We ran r²SCAN+rVV10 on C20H40CoN4O12 (P-1) and found that its C11 is 17.8 GPa, its C12 is 8.6 GPa, its C13 is 7.2 GPa, its C22 is 24.4 GPa, its C23 is 2.4 GPa and its C33 is 50.6 GPa.

When AlPtCaBa (R3m) is calculated with r²SCAN+rVV10, the electric field gradient asymmetry η at the aluminum nucleus is 0.00.

We ran r²SCAN+rVV10 on In$_{2}$TlKTe$_{4}$ (I422) and found that its average volume per atom is 33.1 Å³ per atom.

We ran DFT-HSE06 on N$_{Se}$ in Zn$_{4}$TeSe$_{3}$ (P-43m) and found that its (0/-1) level relative to the valence band maximum is 0.10 eV and its (0/-1) level's depth below the conduction band minimum is 2.03 eV.

We ran r²SCAN+rVV10 on GdSI (Pmmn) (T = 300 K) and found that its phonon thermal conductivity along the a axis is 2.8 W/(m·K), its κ$_{lat}$ (b axis) is 2.7 W/(m·K) and its c-axis lattice thermal conductivity is 0.42 W/(m·K).

We ran DFT-HSE06 on 2H-WTe$_{2}$ (P6$_{3}$/mmc) and found that its calculated E$_{gap}$ is 1.25 eV. Experiment gives WTe2 (Pmn21) a band gap of 0.07 eV (nanostructure, 1 layer, micro-focus laser ARPES at 30-40 K).

We ran r²SCAN+rVV10 on BiInCa (Pnma) and found that its calculated E$_{gap}$ is 0.00 eV.

We ran DFT-r2SCAN on Nb$_{3}$BaS$_{6}$ (P6$_{3}$/mcm) and found that its bulk modulus B is 64 GPa.

When Al$_{2}$NiTe$_{4}$ (R-3m) is calculated with r²SCAN+rVV10, the interlayer slip barrier per unit area is 1.31 meV Å⁻² and the barrier height for layer gliding (at the higher-barrier gap where there are two) is 1.31 meV Å⁻².

We ran r²SCAN+rVV10 with HSE06 band edges on a La$_{2}$BiO$_{2}$(101) contact to hexagonal CdS(0001)B, coincidence cell 2 (remark: this method failed a lab check: a barrier's change between two metals on one substrate) and found that its electron Schottky barrier is 0.398 eV and its hole Schottky barrier is 1.79 eV.

When IrBa$_{4}$I$_{2}$Br (P2/m) is calculated with DFT-HSE06, the calculated E$_{gap}$ is 0.00 eV.

When TlSmMo2O8 (P4/nnc) is calculated with DFT-r2SCAN, the V$_{zz}$ at the Tl nucleus is 7.51 ×10²¹ V/m², the electric field gradient asymmetry η at the thallium nucleus is 0.00, the V$_{zz}$ at the Mo nucleus is -5.50 ×10²¹ V/m², the electric field gradient asymmetry η at the molybdenum nucleus is 0.00, the absolute value of eQV_zz/h at the molybdenum nucleus is 2.93 MHz and the highest pure quadrupole resonance frequency of molybdenum is 0.878 MHz.

We ran DFT-r2SCAN on La2NiAu3Al4 (P-4m2) and found that its shear modulus is 32.4 GPa, its tensile modulus is 88.1 GPa, its Poisson's ratio ν is 0.36, its density ρ is 8.56 g/cm³, its bulk modulus −V(∂P/∂V) is 104 GPa and its universal anisotropy factor A$_{U}$ is 0.38.

When Br$_{i}$ in K$_{2}$SeBr$_{6}$ (P4/mnc) is calculated with r²SCAN+rVV10 with HSE06 band edges, the zero-phonon line energy E$_{ZPL}$ for capture of a hole by the defect with charge -1 is 2.00 eV, the reorganisation energy λ for hole capture by a centre of charge -1 is 0.91 eV, the free-to-bound emission peak (radiative hole capture, initial q = -1) is 1.09 eV and the luminescence band width at 300 K for capture of a hole by the defect with charge -1 is 0.51 eV.

We ran DFT-r2SCAN on Rh$_{2}$ZrMg (P4/mmm) and found that its density of states at the Fermi energy is 0.15 per eV per atom.

We ran DFT-HSE06 on Ge$_{Si}$ in amorphous Zr$_{16.67}$Si$_{16.67}$O$_{66.67}$ (at.%) (remark: this method missed its lab check; a learned potential made the glass; only 3 of 6 sites gave a value) and found that its SD of vertical charge transition level from E$_{VBM}$ across defect sites (q: +1 → 0) is 0.36 eV.

We ran DFT-r2SCAN on CoSi3P3 (P21) (at 300 K) and found that its intragranular κ$_{lat}$ along the a axis (grain size 100 nm) is 14 W/(m·K), its intragrain lattice thermal conductivity along b for a grain size of 100 nm is 14 W/(m·K) and its intragranular κ$_{lat}$ along the c axis (grain size 100 nm) is 11 W/(m·K).

We ran DFT-r2SCAN on MgCa$_{5}$ (C2/m) and found that its average Bader charge of Mg is -3.44 e.

We ran PBEsol+DMFT on Co$_{4}$Pt$_{7}$ (P-1) and found that its long-time d-shell moment in the paramagnet (maximum over sites) is 1.645 μB, its largest unscreened (instantaneous) d-shell local moment is 1.927 μB and its quasiparticle mass enhancement 1/Z is 3.654.

When Ni$_{2}$BiO$_{4}$ (Fd-3m) is calculated with r²SCAN+U, the E$_{form}$ is -1.16 eV/atom.

We ran r²SCAN+rVV10 on MgErKCl$_{6}$ (P-31c) (remark: 4f levels left out) and found that its energy above hull (E$_{hull}$) is 14 meV/atom and its density ρ is 2.91 g/cm³.

When the (120) surface of NiIrSb2 (Pnnm) (no spin) is calculated with r²SCAN+rVV10, the vacuum work function is 4.77 eV.

When holes in Ca2Mg(PO4)2·2H2O (P-1) is calculated with r²SCAN+SOC, the thermopower S with 1e+18 carriers/cm³ at 900 K is 812 uV/K, the thermopower S with 1e+19 carriers/cm³ at 900 K is 614 uV/K, the thermopower S with 1e+20 carriers/cm³ at 900 K is 416 uV/K and the thermopower S with 1e+21 carriers/cm³ at 900 K is 224 uV/K.

When ZrGeO4 (I41/a) is calculated with DFT-r2SCAN, the E$_{form}$ is -2.80 eV/atom.